At the r²SCAN with HSE06 band edges level, the point defect W_Nb in CuNb13O33 in #12 (on the 4i (0.07, 0, 0.73) site) (remark: further charges may be stable; By its imaginary polar vibration the perfect crystal would distort at 0 K, and these numbers are for the undistorted form) shows a (0/+1) defect level below the bottom of the conduction band of 0.00 eV. At the r2SCAN level, Nb4O5 in #65 shows a formation energy per atom of -2.39 eV/atom. At the HISS+SOC level, In5Ga3TeSe7 in P3m1 shows a calculated maximum bandgap in the neighbourhood of the Fermi energy of 0.623 eV and a calculated HOMO-LUMO energy gap ΔEHL of 0.623 eV. According to r²SCAN+rVV10 shifted to the HSE06 gap, Br10Ca3Rb4 in #139 has an energy at which direct absorption first reaches 1 per micrometre of 5.60 eV, a calculated onset energy in excess of the band gap Eg of 0.27 eV, an energy at which direct absorption first reaches 10 per micrometre of 6.28 eV, a direct optical absorption coefficient α at λ = 589 nm of 0.00 per μm and an ideal solar cell efficiency η (thickness L = 0.5 μm, direct absorption) of 0.0 %. At the r2SCAN level, Ba3CdO9Pu2 in #164 shows an effective mass of holes in the a–b plane of 17 mₑ and a hole eff. mass (c direction) of 12 mₑ. According to r²SCAN+rVV10 with HSE06 band edges, the point defect Cl_S in 1T-PtS2 in #164 has a full width at half maximum of the emission band at 300 K for hole capture at charge 0 of 0.24 eV. At the PBEsol level, the point defect Te_S (site 2 of 3) in Pb6S5Se in #164 (substitution level 1/15) shows a calculated maximum bandgap in the neighbourhood of the Fermi energy of 0.208 eV and a calculated HOMO-LUMO energy gap ΔEHL of 0.208 eV. According to r²SCAN + spin-orbit coupling, valence-band holes in Ba2InSbSe5 in #36 (remark: The undoped crystal's own electrons and holes change the coefficient by 10 μV/K or more up to 10¹⁸ per cm³ at 900 K, and the second set's often at heavier doping and lower temperature too. Those values hang on the gap, and on giving electrons and holes the same relaxation time. r2SCAN usually makes a gap too narrow. HSE06 gives these bands a gap of 1.45 eV) has a peak relaxation-time-normalized power factor at 300 K of 9.5 ×10¹⁰ W/(m K² s), a peak relaxation-time-normalized power factor at 600 K of 19 ×10¹⁰ W/(m K² s) and a peak relaxation-time-normalized power factor at 900 K of 24 ×10¹⁰ W/(m K² s). At the HSE06 level, MgLaCu2 in Fm-3m shows a minimum optical phonon frequency ω_min at the Γ point (imaginary modes negative) of 54.38 1/cm. At the r²SCAN + spin-orbit coupling level, n-type conduction in As2SSe2 in #166 (remark: The undoped crystal's own electrons and holes change the coefficient by 10 μV/K or more up to 10¹⁸ per cm³ at 600 K and up to 10¹⁹ at 900 K, and the second set's often at heavier doping and lower temperature too. Those values hang on the gap, and on giving electrons and holes the same relaxation time. r2SCAN usually makes a gap too narrow. HSE06 gives these bands a gap of 0.80 eV) shows a maximum S²σ/τ at 300 K for abs(S) ≥ 100 μV/K of 9.0 ×10¹⁰ W/(m K² s) and a maximum S²σ/τ at 600 K for abs(S) ≥ 100 μV/K of 30 ×10¹⁰ W/(m K² s). At the PBEsol level, ordered AlAs0.6Sb0.4 in #119 (remark: without LO-TO splitting) shows an ω_max(Γ) of 361 1/cm. According to r2SCAN, Mn17S18 in R-3m has a fractional change in magnetic moment per fractional change in volume of 0.31 and a bulk modulus −V(∂P/∂V) of 72.7 GPa. At the r²SCAN+rVV10 level, IrNi2Pt8RuSi8 in #6 shows a density of states within about 0.4 eV of the Fermi energy of 0.399 states/eV per atom. According to PBEsol, ordered Mg0.8Zn0.2Se in #160 has a minimum optical phonon frequency ω_min at the Γ point (imaginary modes negative) of 30.84 1/cm. According to r2SCAN, AlCoW8 in #65 has a largest site-resolved magnetic moment of 1.38 μB, a Js of 0.00 T, a magnitude of the spin polarisation of the Fermi-level density of states of 0.00 % and a lowest energy among non-FM spin configurations, referenced to FM of -39 meV per magnetic atom. At the r²SCAN+U+rVV10 level, Br2FMnTl in #123 shows an effective mass of electrons of 0.26 mₑ. According to r2SCAN, Ga2PdZr in #63 has a real part ε1 of the complex permittivity for 633 nm light of 3.7 and an absorptive part ε2 of the complex permittivity for 633 nm light of 20. According to r2SCAN, Sr2Pd6Si in R-3m has a Sr 4d projected DOS at the Fermi level (states/eV per Sr atom) of 0.14, a Pd 4d projected DOS at the Fermi level (states/eV per Pd atom) of 0.13 and a Si 3p projected DOS at the Fermi level (states/eV per Si atom) of 0.46. At the r2SCAN level, Mg2Ni9Zr in #166 shows a magnetization M of 0.22 Bohr magnetons per atom. When Tm2Mn2O7 (Fd-3m) is measured, the highest zone-centre phonon is 597 cm⁻¹ (powder, Raman). At the r²SCAN+U level, Tm2Mn2O7 in Fd-3m (remark: without LO-TO splitting) shows an ω_max(Γ) of 728 1/cm. At the r2SCAN level, the 1s core orbital of nitrogen in C16H12CoN2O6 in #14 (reference: TiN, in space group 225) shows an electron binding energy with the valence band edge Ev taken as zero of 397.89 eV, a BE shift of 0.72 eV, an initial-state component of the XPS chemical shift of -1.52 eV and a screening correction to the initial-state core-level shift of 2.24 eV. At the r²SCAN+rVV10 level, GaInMgTe4 in #82 (T/K = 600) shows a median mean free path of heat carriers of 33 nm, a median group speed of heat-conducting phonon modes of 1.6 km s⁻¹ and a median τph (heat carriers) of 19 ps. According to r2SCAN, RuPt2 in Cmcm has an average volume of ruthenium atoms by Bader partitioning of 13.1 Å^3 and an average volume of platinum atoms by Bader partitioning of 15.5 Å^3. At the HSE06 + spin-orbit coupling level, 2H-MoSSe shows an undoped a-axis Seebeck coefficient at 900 K of -76 μV K⁻¹.